Calculated properties

crystal, space group, case, method, remark, result, measured
zirconium nitride (ZrN), P63/mmc, -, PBEsol, without LO-TO splitting, highest zone-center phonon frequency 642 cm-1, -
Ni7Te3, I4/mmm, -, r²SCAN+rVV10, the magnetic order is undecided, largest atomic moment 0.45 μB; magnetisation 0.19 T; size of the spin polarisation at Fermi level 33 %; lead of parallel spins over the best other order 1 meV per magnetic atom, -
CdMg2N2, P-3m1, -, r2SCAN, -, calculated band gap 0.91 eV, -
NbW3S8, Pmm2, "neutral point defect V(S) (site 3 of 4), relative to the pure elements, supercell of 24 atoms", MACE-MPA-0 (machine-learned potential), doubtful: it includes the strain energy of another functional's geometry, formation energy 2.61 eV, -
InGaAl2N4, I-4, -, PBEsol, -, lowest optical phonon at the zone centre (negative if imaginary) 175.2 cm⁻¹; mean lattice thermal conductivity at 300 K 58.76 W/(m K); lattice thermal conductivity across the c axis at 300 K 60.45 W/(m K); lattice thermal conductivity along the c axis at 300 K 55.37 W/(m K); mean lattice thermal conductivity at 300 K with a single isotope of each element 60.00 W/(m K), -
WC-type niobium nitride, P-6m2, +2% [1-100] uniaxial strain, PET-MAD-S 1.6 (machine-learned potential), -, lowest optical phonon at the zone centre (negative if imaginary) 493.4 cm⁻¹, -
wurtzite CdS, P63mc, at 6 GPa, LDA, -, hole mass (harmonic mean over directions) 0.313 m_e, "CdS (wurtzite, P63mc) at ambient pressure: hole mass 0.8 m_e"
KCu3Te2, P63/mmc, -, r2SCAN, -, net magnetic moment 0.00 μB/atom, -
Li2MgH4, Pbam, -, r2SCAN, -, net magnetic moment 0.00 μB/atom, -
K8HfTi3O12, Amm2, -, r2SCAN, -, volume 16.3 Å³/atom, -
monoclinic silver(II) oxide, -, -, PBE, -, volume 14.4 Å³/atom, volume 13.33 Å³/atom (diffraction)
K3Si3B2O10Cl, P21212, -, HSE06, -, calculated least direct gap 6.88 eV, -
CaReB3, P21/m, -, r2SCAN, -, density 7.78 g/cm³; energy above competing phases -17 meV/atom; cohesive energy 6.05 eV/atom; states at Fermi level 0.13 per eV per atom, -
HfTcSi, P-62m, -, LDA, -, net magnetic moment 0.00 μB/atom, -
Ti2PtAl, P3m1, -, r2SCAN, -, density 8.229 g/cm³; mean distance to the nearest neighbour 2.699 Å; lattice constant a 2.913 Å; lattice constant c 8.724 Å; mean distance from the Pt site to its 12 nearest neighbours 2.802 Å, -
zirconium ditelluride (ZrTe2), -, "two-dimensional (2D) nanosheet, 180°-twisted bilayer, Te-on-Te stacking", PBE, -, density of states within about 0.2 eV of the Fermi level 0.305 states/eV per atom, -
Pt2TeCl4, Pm, -, HSE06, -, calculated band gap 2.42 eV, -
InGaSeS, P-3m1, -, G₀W₀@r²SCAN, -, least direct gap by G0W0 from r2SCAN 1.85 eV; excess of the least direct gap over the band gap by G0W0 from r2SCAN 0.00 eV, -
lanthanum oxybromide (LaOBr), P4/nmm, -, r²SCAN+rVV10, -, static dielectric constant 14.2, "LaOBr (tetragonal layered, P4/nmm): static permittivity 9 (nanostructure, along c, 300 K, Dirac point shift in dual-gated graphene field-effect devices)"
Ta3NbRu4Sb4, P-43m, -, HSE06, -, calculated band gap 1.19 eV, -
CsMnCu3As2, P-3m1, -, r²SCAN+rVV10, -, density 6.35 g/cm³; energy above competing phases 60 meV/atom; cohesive energy 3.52 eV/atom; states at Fermi level 0.31 per eV per atom, -
LiAu2, I4/mmm, -, PBEsol, -, phonon-limited resistivity at 300 K along the best direction 2.83 μΩ cm; ratio of the highest to the lowest resistivity by direction 3.86; phonon-limited resistivity at 77 K by Ziman's formula 0.75 μΩ cm; rise of the phonon-limited resistivity with temperature at 300 K 0.356 % per K; Drude lifetime of the electrons at 300 K 21.1 fs; plasma energy in PBEsol 7.86 eV, -
CeCu2Al7, Amm2, -, PBE, -, density 4.35 g/cm³; energy above competing phases 49 meV/atom; cohesive energy 3.78 eV/atom; states at Fermi level 0.70 per eV per atom, -
Ti2TaC3, P-3m1, -, optB86b-vdW, -, formation energy -0.92 eV/atom, -